{"compound": "CuCd2GaS4 (copper cadmium gallium sulfide)", "space_group": "I-42m, no. 121", "method": "r2SCAN", "net magnetic moment μ [μB/atom]": 0.0}
{"compound": "Np(SO4)2", "space_group": "C2/m, no. 12", "method": "r2SCAN+U", "net magnetic moment μ [μB/atom]": 0.3}
{"compound": "CuZnSnO4 (copper zinc tin oxide)", "space_group": "Imma, no. 74", "method": "r2SCAN+U", "net magnetic moment μ [μB/atom]": 0.0}
{"compound": "intermetallic RuPtCuAl3", "space_group": "Pmm2, no. 25", "method": "PBEsol", "net magnetic moment μ [μB/atom]": 0.1}
{"compound": "LiMnIrO6", "space_group": "P312", "system": "(11-20) surface, 5.0 Å film", "method": "HISS", "net magnetic moment μ [μB/atom]": 0.3}
{"compound": "Cs3CrSe4 (cesium chromium selenide)", "space_group": "Aem2, no. 39", "method": "r2SCAN+rVV10", "net magnetic moment μ [μB/atom]": 0.1}
{"compound": "Np2O2Se", "space_group": "P-3m1", "method": "r2SCAN", "net magnetic moment μ [μB/atom]": 0.0}
{"compound": "L10 NiFe", "space_group": "P4/mmm", "system": "+2.4% shear strain between [001] and [100]", "method": "r2SCAN+SOC", "net magnetic moment μ [μB/atom]": 1.8, "expt.": "unstrained Fe0.5Ni0.5 (alloy, Fm-3m): saturation moment per atom 1.69 μB (experimental value quoted from Swartzendruber et al.)"}
{"compound": "RbNaLiNiO2", "space_group": "I-4m2, no. 119", "system": "constrained to the KNaLiNiO2 lattice", "method": "AM05", "net magnetic moment μ [μB/atom]": 0.2}
{"compound": "intermetallic MnAu2", "space_group": "Immm, no. 71", "method": "AM05", "net magnetic moment μ [μB/atom]": 1.3, "expt.": "MnAu2 (I4/mmm): saturation moment per atom 1.16 μB (in a saturating field, field-induced ferromagnetic state, above 20 kOe)"}
{"compound": "InGa7As8", "space_group": "F-43m", "method": "r2SCAN", "net magnetic moment μ [μB/atom]": 0.0}
{"compound": "MgTiTe (magnesium titanium telluride)", "space_group": "P3m1, no. 156", "method": "r2SCAN+rVV10", "remark": "the magnetic order is undecided", "net magnetic moment μ [μB/atom]": 0.2}
{"compound": "Sc4SbTe3", "space_group": "P-3m1, no. 164", "method": "r2SCAN+rVV10", "net magnetic moment μ [μB/atom]": 0.0}
{"compound": "Na2MnCrTe4 (sodium manganese chromium telluride)", "space_group": "P2/m, no. 10", "method": "r2SCAN+rVV10", "net magnetic moment μ [μB/atom]": 0.9}
{"compound": "orthorhombic-I SnO2", "method": "r2SCAN", "net magnetic moment μ [μB/atom]": 0.0}
{"compound": "intermetallic Cr3Sn", "space_group": "Pm-3n, no. 223", "system": "constrained to the Mo3Sn lattice", "method": "r2SCAN", "net magnetic moment μ [μB/atom]": 2.5}
{"compound": "Mn6S4SeTe", "space_group": "Cm", "method": "HSE06", "remark": "not the ground state", "net magnetic moment μ [μB/atom]": 2.5}
{"compound": "Sr2MnO4 (strontium manganese oxide)", "space_group": "P21/c, no. 14", "method": "r2SCAN+U", "net magnetic moment μ [μB/atom]": 0.0}
{"compound": "Mo3MnC", "space_group": "P4/nmm", "method": "r2SCAN", "net magnetic moment μ [μB/atom]": 0.0}
{"compound": "TaSb3O7", "space_group": "P1", "method": "r2SCAN+rVV10", "net magnetic moment μ [μB/atom]": 0.0}
{"compound": "berthierite (FeSb2S4)", "space_group": "Pnma", "method": "rVV10", "net magnetic moment μ [μB/atom]": 0.0}
{"compound": "Fe2VSn", "space_group": "Fm-3m", "method": "r2SCAN", "net magnetic moment μ [μB/atom]": 0.0}
{"compound": "Zr3Ti3NiSb2", "space_group": "P-62m", "method": "r2SCAN", "net magnetic moment μ [μB/atom]": 0.0}
{"compound": "intermetallic Sc11Ga4Al9", "space_group": "Cmmm, no. 65", "method": "r2SCAN", "net magnetic moment μ [μB/atom]": 0.0}